Simulation summary

r²SCAN+U run on orthorhombic LaFeO3 [Pnma] finished: formation energy = -2.85 eV/atom; vs lab value: formation enthalpy = -1374 kJ/mol (298 K)
r²SCAN+rVV10 run on CsS₄SiTb [P2₁2₁2₁] finished: mean Bader charge (Cs) = 0.84 e, mean Bader charge (Tb) = 1.99 e, mean Bader charge (Si) = 2.71 e, mean Bader charge (S) = -1.38 e
r²SCAN run on O₆Sb₂Sn [P3̄1m] finished: electronic permittivity = 4.65, ionic permittivity = 31.5, refractive index = 2.16, birefringence = 0.001, reflectance below the gap = 0.134, electronic polarisability = 16.9 Å³ per formula unit
GGA-PBEsol run on B₃N₄Ti [Pm] finished: volume = 7.7 Å³/atom
r²SCAN run on FeRh2Se4 [C2/m], at 600 K finished: median speed (heat carriers along the worst direction) = 1.2 km/s, median lifetime (heat carriers along the worst direction) = 3.3 ps
HSE run on B₂K₂S₅ [Pbcn] finished: volume = 33.3 Å³/atom
rVV10 run on C₂₂H₁₄N₂ [P2₁/c] finished: theoretical smallest direct gap = 2.041 eV
PET-OMat-S (machine-learned potential) run on AgSn [I4/m] finished: volume = 23.1 Å³/atom
r²SCAN run on GaInO₅Sr₂ [Cmc2₁] finished: electron mass (along a) = 0.29 m_e, electron mass (along b) = 0.36 m_e, electron mass (along c) = 0.37 m_e
r²SCAN run on Cs₂F₄KRb [P2/m] finished: formation energy = -2.86 eV/atom
r²SCAN with HSE06 band edges run on ILaO₉V₂ [Pbcm], interstitial H, host decomposition products as atomic reservoirs (remark: further charges may be stable) finished: formation energy with Fermi level in mid gap = 0.68 eV
r²SCAN run on BiPd₁₅Sc₄ [P4/mmm] finished: unscreened plasma energy of free electrons = 3.37 eV, least unscreened plasma energy over polarisations = 2.83 eV, lowest plasmon = 9.11 eV, sunlight absorbed by an opaque piece = 44 %, daylight through a 10 nm film = 13 %, width of hyperbolic range = 0.00 eV
r²SCAN run on Al₈Ir₂Pd [Immm] finished: reflectance (450 nm) = 48 %, reflectance (550 nm) = 54 %, reflectance (633 nm) = 56 %, reflectance (650 nm) = 56 %
r²SCAN with spin–orbit coupling run on Pd₄RuTi₅ [P4/mmm] finished: spin magnetisation = 0.07 T
HSE run on AsIn₂P [Pna2₁] finished: theoretical least direct gap = 0.92 eV, density = 5.15 g/cm³, energy above competing phases = 9 meV/atom
MS2 run on cubic scandium sesquioxide [Ia3̄] finished: volume = 11.9 Å³/atom; vs lab value: volume = 11.80 Å³/atom (diffraction)